Computed values

Task: estimate the rVV10 result for ZrTiVS6 in Cm.
Answer: cell volume per atom 20.2 Å³/atom

Task: estimate the Boltzmann equation in r2SCAN+U, with Co's mass set to 27 result for 2H delafossite CuCoO2 (temperature: 300, mass of: Co, mass: 27.0).
Answer: orientation-averaged phonon thermal conductivity at 300 K from the Boltzmann transport equation using r²SCAN+U and a modified mass for one element 118.41 W/mK, maximum directional κ_lat at T = 300 K from the phonon BTE with r²SCAN+U force constants and an artificial mass for one element 125.18 W/mK, lattice thermal conductivity along the least conductive direction at 300 K (BTE, r2SCAN+U, atomic mass of one element modified) 104.86 W/mK, lattice thermal conductivity anisotropy ratio κ_max/κ_min at 300 K (BTE, r2SCAN+U, one element's mass changed) 1.19, average isotopically pure lattice thermal conductivity at 300 K (BTE, r2SCAN+U, atomic mass of one element modified) 120.88 W/mK and average frequency-normalised phonon broadening at 300 K from Boltzmann transport in r2SCAN+U with a modified mass for one element 1.43 %

Q: What does HSE06+D3 give for AsSCl in P21/m?
A: The lowest optical phonon frequency at Γ (imaginary shown as negative) is -120.1 cm^-1.

Q: What does r2SCAN+rVV10 shifted to the HSE06 gap give for CsPuHBr6 in P1?
A: The long-wavelength limit of the optical refractive index n∞ is 1.86, the high-frequency dielectric constant ε∞ is 3.46, the index of refraction at 589 nm is 2.11, the birefringence Δn at long wavelengths is 0.143, the double refraction for 589 nm light is 0.348 and the E_onset (direct absorption, α = 1/μm) is 2.10 eV.

Q: What does GW (G0W0@r2SCAN) give for SrLa3MgAlO8 in Amm2?
A: The spectral weight of the quasiparticle peak at the VBM is 0.78 and the quasiparticle weight at the conduction band minimum is 0.83.

Q: What does r2SCAN meta-GGA give for the (102) surface of KSc(CO3)2 in I-42d (remark: perhaps lowered by a distortion)?
A: The specific surface energy is 0.39 J/m^2.

Experimentally, SiP (Cmc21) has a volume of 20.64 Å³/atom (293 K, diffraction).
Task: estimate the r2SCAN+D3(BJ) result for SiP in R-3m.
Answer: cell volume per atom 20.2 Å³/atom

Task: estimate the r2SCAN with HSE06 band edges result for Zn-site In in ZnAlON in Pmc2_1 (in equilibrium with the phases into which the crystal would decompose).
Answer: ΔEf(q = +1) with the Fermi energy at the VBM -1.26 eV and ΔEf(q = 0) with the Fermi energy at the VBM 2.14 eV

Task: estimate the r2SCAN meta-GGA result for LaEuH5 in I4_1md.
Answer: formation energy -0.69 eV atom⁻¹

Task: estimate the r2SCAN+rVV10 result for a-Hf0.79Zr0.11Lu0.1O1.95 (remark: a learned potential made the glass; this method failed its lab check; its conductivities tend to be low).
Answer: kAF (T = 600 K) 0.998 W/mK

Task: estimate the r2SCAN meta-GGA result for SrCaZn2In2 in P-3m1.
Answer: indium electric field gradient (Vzz) 15.5 ×10²¹ V/m², In-site field-gradient asymmetry parameter 0.00, unsigned quadrupole coupling constant (QCC) of In 290 MHz and highest pure quadrupole resonance frequency of indium 48.3 MHz

Task: estimate the DFT (PBEsol) result for MgPb3SnS5 in R3m (-2.4% uniaxial strain along [0001]).
Answer: cell volume per atom 23.5 Å³/atom

Task: estimate the r2SCAN+rVV10 result for SbTe in Imm2.
Answer: E_coh 2.69 eV atom⁻¹, density of states at the Fermi level 0.04 per eV per atom and density 6.15 g/cc

Q: What does r2SCAN meta-GGA give for MgZn4S5 in P3m1?
A: The highest thickness-shear piezoelectric coupling K² is 1.4 %, the maximum effective transverse piezoelectric stress constant of a clamped thin film is 0.27 C/m2 and the maximum harvesting FOM (e31,f)²/(ε_0ε_r) is 1.0 GPa.

Task: estimate the r2SCAN meta-GGA result for Fe2RuIr6 in P-1.
Answer: size of the spin moment per iron atom with spin-orbit interaction included 3.06 μB

Task: estimate the HSE06 hybrid DFT result for a neutral In vacancy (4-fold site) in LaPdAg2In4 in R-3m (32-atom cell).
Answer: electronic DOS in a window of about ±0.4 eV centered on the Fermi energy 0.370 states/eV per atom